At the DFT-r2SCAN level, a GaLa<sub>3</sub>(100) slab [Pm-3m] (top layer a half layer of La, then LaGa) shows a surface energy σ of 0.93 J/m2.
At the r2SCAN+rVV10 level, Br<sub>8</sub>Hg<sub>2</sub>KV [P-1] shows a net magnetization of 0.00 Bohr magnetons per atom.
According to r2SCAN and r2SCAN+rVV10, Ba<sub>2</sub>CaIn<sub>2</sub>P<sub>4</sub> [C2/m] has a maximum polar LO phonon wavenumber of 349 1/cm.
According to DFT-r2SCAN, L21 Co<sub>2</sub>FeSi (+1.5% isotropic strain within the (001) plane) has a D(E) averaged from about 0.2 eV below to about 0.2 eV above E<sub>F</sub> of 0.171 states/eV per atom, a mean Fermi velocity ⟨v<sub>F</sub>⟩ of 9.217 10⁵ m/s, a spin polarization near the Fermi level of 68.49 %, a highest spin moment of any atom of 3.140 μ_B, a strain energy of 5.155 meV per atom and an average in-plane stress (σ<sub>xx</sub> + σ<sub>yy</sub>)/2 (tensile > 0) of 5.044 GPa. As measured, unstrained Co2FeSi (L2_1 full Heusler, Fm-3m) has an ordered moment of 2.6 μB (for Fe, 300 K, XMCD at L2).
According to r2SCAN+rVV10, magnesium antimonide [R-3c] has a second-order elastic constant C<sub>11</sub> of 92.7 GPa, a second-order elastic constant C<sub>12</sub> of 39.1 GPa, a second-order elastic constant C<sub>13</sub> of 16.3 GPa, a second-order elastic constant C<sub>33</sub> of 52.7 GPa, a second-order elastic constant C<sub>44</sub> of 16.5 GPa and a second-order elastic constant C<sub>14</sub> of 3.4 GPa.
At the r2SCAN with HSE06 band edges level, an Yb-on-Ag substitution in AgAlS<sub>4</sub>Zn<sub>2</sub> [I-42m] shows an E(2+/+) - E<sub>VBM</sub> of 0.65 eV, an E<sub>CBM</sub> - E(2+/+) of 2.44 eV, an E(+/0) - E<sub>VBM</sub> of 3.04 eV and a donor ionization energy (+/0) of 0.04 eV.
At the DFT-r2SCAN level, Ca<sub>2</sub>Na<sub>3</sub>O<sub>6</sub>Ta [Fddd] shows an average Bader charge of Na of 0.86 e, an average Bader charge of Ca of 1.54 e, an average Bader charge of Ta of 2.94 e and an average Bader charge of O of -1.44 e.
According to DFT-r2SCAN, the (10-10) surface of La6Ti3S14 [P3] (ending in S over S, La, TiS and S, from the bulk band edges) has a valence band maximum below the vacuum level of 4.35 eV.
At the DFT-r2SCAN level, TiMnPtGa [F-43m] shows a bare Drude plasma energy of 2.16 eV, a lowest bulk plasmon energy of 15.10 eV, a total solar absorptance of an opaque surface of 47 %, a luminous transmittance T<sub>lum</sub> for a 10 nm thin film of 18 % and a mean imaginary part of the interband dielectric function from 800 to 2500 nm of 25.
At the r2SCAN+rVV10 level, C<sub>13</sub>H<sub>9</sub>ClF<sub>5</sub>N [Pc] shows an energy above the hull (EAH) of 315 meV per atom, a cohesive energy of 4.95 eV/atom and a D<sub>calc</sub> of 1.62 g/cc.
According to r2SCAN with HSE06 band edges, a missing H atom in LiCa<sub>2</sub>C<sub>3</sub>H [P4/mbm] (at the defect's most favorable μ limit) has a defect formation energy of the +1 charge state for E<sub>F</sub> at the valence band edge of -0.25 eV, a defect formation energy of the 0 charge state for E<sub>F</sub> at the valence band edge of 0.20 eV and a defect formation energy of the -1 charge state for E<sub>F</sub> at the valence band edge of 1.55 eV.
According to r2SCAN+U, F<sub>6</sub>MoNaTl<sub>2</sub> [Fm-3m] has a J<sub>s</sub> of 0.22 T.
According to r2SCAN+rVV10, Y6MnBr10 [P-1] has a largest sphere-integrated spin magnetisation of 2.64 μ_B.
At the r2SCAN+rVV10 level, Ba6As2SeS [P21/c] shows a minimum barium–sulfur bond distance d<sub>min</sub> of 3.10 Å, a minimum barium–selenium bond distance d<sub>min</sub> of 3.19 Å and a minimum barium–arsenic bond distance d<sub>min</sub> of 3.33 Å.
According to GW (G0W0@r2SCAN), rubidium metaborate [R-3c] has a computed minimum direct energy gap of 7.31 eV, a QP renormalization factor Z<sub>VBM</sub> of 0.80, a quasiparticle renormalization factor Z at the CBM of 0.88, a computed E<sub>g</sub> (with SOC) of 7.31 eV and a computed min. direct gap (incl. SOC) of 7.31 eV.
At the DFT-PBEsol level, AgCuSn [Imm2] shows a D<sub>calc</sub> of 9.306 g/cc, an average nearest-neighbor distance of 2.733 Å, a lattice constant a of 3.328 Å, a lattice parameter b of 3.739 Å, a cell parameter along the c axis of 8.321 Å and an average distance from the Cu site to its 12 nearest neighbors of 2.920 Å.